First-principles data

| Crystal | Space group | Case | Functional | Remark | Result | observed |
|---|---|---|---|---|---|---|
| Ba2H3I | P-3m1, No. 164 | - | r2SCAN | - | electron Frohlich coupling 1.61; electron polaron binding 112 meV; electron polaron mass 0.68 m_e; hole Frohlich coupling 1.73; hole polaron binding 116 meV; mean longitudinal polar phonon 68 meV | - |
| Ca2PaPuAs4 | P2/m, No. 10 | - | r2SCAN+rVV10 | - | volume 25.9 Å³/atom | - |
| Ge2PtS2Te2 | C2/m, No. 12 | nanosheet, thickness 1 layer | PET-OMAD-S+D3(BJ) (machine-learned potential) | - | cleavage energy 0.69 J/m2 | - |
| YAgS2 | P3m1, No. 156 | electron carriers | r2SCAN + spin-orbit coupling | - | Seebeck coefficient at 900 K (doping 1e+18 per cm³) -778 μV/K; Seebeck coefficient at 900 K (doping 1e+19 per cm³) -579 μV/K; Seebeck coefficient at 900 K (doping 1e+20 per cm³) -382 μV/K; Seebeck coefficient at 900 K (doping 1e+21 per cm³) -195 μV/K | - |
| RbUTaO6 | Imma | - | HSE06 | - | theoretical band gap 3.59 eV | - |
| Ca5In2N4 | Cmce, No. 64 | (010) slab, terminated by N over Ca | r2SCAN | - | work function 3.12 eV | - |
| rhombohedral NaNbO3 | R3c, No. 161 | for T = 600 K | r2SCAN | - | frequency below which heat is carried in 100 nm grains (50%) 102 cm-1; frequency below which heat is carried in 100 nm grains (90%) 399 cm-1 | - |
| Na2OsO5 | Cc, No. 9 | - | r2SCAN | - | bulk modulus 32 GPa | - |
| MnSn2O6 | P42/mnm | - | r2SCAN+U | - | largest atomic moment 2.67 μB; magnetisation 0.35 T; lead of parallel spins over the best other order 4 meV per magnetic atom | - |
| Fe3IrSi4 | R3, No. 146 | - | r2SCAN | - | field gradient Vzz (Fe) -2.43 ×10²¹ V/m²; field gradient's asymmetry (Fe) 0.49 | - |
| Ga2AsP(100) [zincblende (110)] with a Ta2B(101) overlayer | - | - | r2SCAN+rVV10 | this method failed a lab check: work of separation | work of separation 3.37 J/m² | - |
| ZnIn2SnP4 | I-42m, No. 121 | - | PBEsol, with HSE06's band energies | - | weighted hole mobility, the mobility times the density-of-states mass to the power 3/2 130 cm²/(V s); hole mobility in the basal plane, where the crystal is tetragonal, trigonal or hexagonal 260 cm²/(V s) | - |
| Cs2O | Pnma, No. 62 | - | r2SCAN+rVV10 | - | volume 32.3 Å³/atom | Cs2O (R-3m): volume 33.10 Å³/atom (diffraction) |
| AgNiF6 | R-3, No. 148 | - | r2SCAN+U shifted to the HSE06 gap | - | refractive index at 589 nm (across c) 1.38; refractive index at 589 nm (along c) 0.97 | - |
| Ag6InSb | P4/mmm, No. 123 | - | r2SCAN | - | plasma frequency 6.23 eV; rms Fermi velocity 10.2 ×10⁵ m/s; resistivity times mean free path 13.7 ×10⁻¹⁶ Ω m²; lowest plasma frequency 5.29 eV; highest plasma frequency 6.65 eV; resistivity times mean free path along best axis 12.1 ×10⁻¹⁶ Ω m² | - |
| K2Mg2AsP | P4mm, No. 99 | Al_{Mg} defect, Δμ at the growth limit of lowest defect ΔHf | r2SCAN+rVV10 with HSE06 band edges | - | formation energy with Fermi level at valence band top (charge +1) -1.10 eV; formation energy with Fermi level at valence band top (charge 0) 1.14 eV | - |